Calculated properties

At the r²SCAN50 level, HgLi₂Se₄Si (I4̄2m, tetragonal) shows a theoretical energy gap of 4.52 eV.
At the r2SCAN level, SiO₂–BaO glass (62 mol% SiO₂, 38 mol% BaO) (remark: a learned potential made the glass) shows a static relative permittivity of 8.678.
At the r²SCAN+rVV10 with HSE06 band edges level, orthorhombic perovskite BaTiO₃(100)/cubic ZnGa₂O₄(100) shows a valence band offset of the film with respect to the substrate of 1.77 eV and a conduction band offset of the film with respect to the substrate of 0.87 eV.
At the r2SCAN level, CdTe (P42/mnm) shows a volume of 37.1 Å^3/atom. Experiment gives CdTe (F-43m) a volume of 34.01 Å³/atom (diffraction).
According to r2SCAN, Pt₇Sn (Fm3̄m, cubic) has a formation enthalpy of -0.19 eV atom⁻¹.
According to r²SCAN+rVV10 shifted to the HSE06 gap, Br₂Cs₄FH (P2/m, monoclinic) has an optical absorption edge at 1 μm⁻¹ (direct transitions only) of 4.43 eV, a theoretical absorption edge offset above E_g of 0.13 eV, an optical absorption edge at 10 μm⁻¹ (direct transitions only) of 4.99 eV, an α_direct at λ = 589 nm of 0.00 per μm and a maximum theoretical PV efficiency for a 0.5-micrometer-thick absorber (direct absorption only) of 0.0 %.
According to r2SCAN, PtZn2 (Pnma) has a σ_abs/V for a small spherical nanoparticle in water at λ = 400–700 nm of 23 μm²/μm³ and a σ_abs/V for a small spherical nanoparticle in water at λ = 700–1350 nm of 3.1 μm²/μm³.
At the r2SCAN level, Tl2Al2O(PO4)2 (P-1) shows a principal component of the electric field gradient at the thallium site of 11.0 ×10²¹ V/m², an asymmetry parameter of the electric field gradient at Tl of 0.99, a principal component of the electric field gradient at the aluminum site of -2.81 ×10²¹ V/m², an asymmetry parameter of the electric field gradient at Al of 0.16, an Al quadrupolar coupling magnitude of 9.97 MHz and a position of the highest-frequency peak in the aluminum NQR spectrum of 2.97 MHz.
At the r2SCAN level, zinc dinitrate (Pa3̄, cubic) shows a formation enthalpy of -0.58 eV atom⁻¹. In experiments on Zn(NO3)2 (Pa-3), the formation enthalpy is -495 kJ/mol, or -0.57 eV/atom.
According to PBEsol, BaBi₄Ca₃H₄Mg₄ (I4mm, tetragonal) has an elastic stiffness c44 of 27.30 GPa, a polycrystalline Poisson's ratio ν (Hill average) of 0.229, a polycrystalline longitudinal sound velocity of 3.592 km s⁻¹, a polycrystalline transverse sound velocity of 2.129 km s⁻¹ and a Debye temperature from elastic constants of 249.2 K.
According to r2SCAN, As₂GdNi₂ (I4/mmm, tetragonal) has a formation enthalpy of -0.82 eV atom⁻¹.
According to r²SCAN+rVV10, zinc phosphorus triselenide (R3̄, rhombohedral) (temperature: 300 K) has a lattice thermal conductivity κ_L in the a direction of 1.2 W/m-K, a κ_ph ∥ b of 1.2 W/m-K and a κ_lat (c axis) of 0.66 W/m-K.
At the r²SCAN+rVV10 level, NaRbS₃Zr (C2/c, monoclinic) shows a theoretical energy gap of 2.30 eV.
At the HSE06 level, S in place of N at the interface of TiN(111) on GaN(10-10) (3.03×10¹⁴ per cm²) (remark: a lone dopant may differ; an idealized interface; the same calculation in r2SCAN failed its lab check on Si and Ge) shows an electron Schottky barrier height of 0.27 eV and a hole barrier height of 2.93 eV.
At the r2SCAN level, Nb₂STe₂ (P2₁/m, monoclinic) shows a principal component of the electric field gradient at the sulfur site of 1.84 ×10²¹ V/m², an asymmetry parameter of the electric field gradient at S of 0.98, a S quadrupolar coupling magnitude of 3.09 MHz and a position of the highest-frequency peak in the sulfur NQR spectrum of 1.77 MHz.
At the r2SCAN level, AlCu₂InRh₂Zr₂ (P4̄m2, tetragonal) shows a PDOS(E_F) of zirconium 4d orbitals per eV per atom of Zr of 1.13, a PDOS(E_F) of rhodium 4d orbitals per eV per atom of Rh of 0.51, a PDOS(E_F) of copper 3d orbitals per eV per atom of Cu of 0.25, a PDOS(E_F) of indium 5s orbitals per eV per atom of In of 0.024, a PDOS(E_F) of indium 5p orbitals per eV per atom of In of 0.46 and a PDOS(E_F) of aluminum 3p orbitals per eV per atom of Al of 0.49.
At the r2SCAN level, CrNi₅Rh₆ (Cmmm, orthorhombic) shows a Cr local moment of -2.55 μB.
According to PBEsol, Sr₂Zn (I4/mcm, tetragonal) has a resistivity ρ at 300 K of 64.7 μΩ cm.
At the r²SCAN shifted to the HSE06 gap level, HgO₆PdTe (P3̄1c, trigonal) shows a RI at 589 nm (polarization ⊥ c) of 2.72 and a refractive index for 589 nm light polarised parallel to the c-axis of 2.44.
At the r2SCAN level, Ga₅La₂Zn₃ (P4̄m2, tetragonal) shows a mean atoms-in-molecules (AIM) charge on La of 1.46 e, a mean atoms-in-molecules (AIM) charge on Zn of -0.36 e and a mean atoms-in-molecules (AIM) charge on Ga of -0.37 e.
At the PBEsol level, CeFTe (P6₃/mmc, hexagonal) shows a volume of 22.2 Å^3/atom.
At the HSE06 level, AlGaPt₂Zr₂ (P6̄m2, hexagonal) shows a density of states within about 0.2 eV of the Fermi energy of 0.445 states/eV per atom.
According to r2SCAN, VZn (Cmme, orthorhombic) has a D(E_F) of 0.49 per eV per atom.
According to r2SCAN, lithium titanyl arsenate (Pnma, orthorhombic) has a rate of change of the band gap with pressure of 6.0 meV/GPa, a theoretical dE_g/d ln V of -0.59 eV, a theoretical volume deformation potential of the minimum direct band gap of -1.18 eV and a bulk modulus of 97.3 GPa.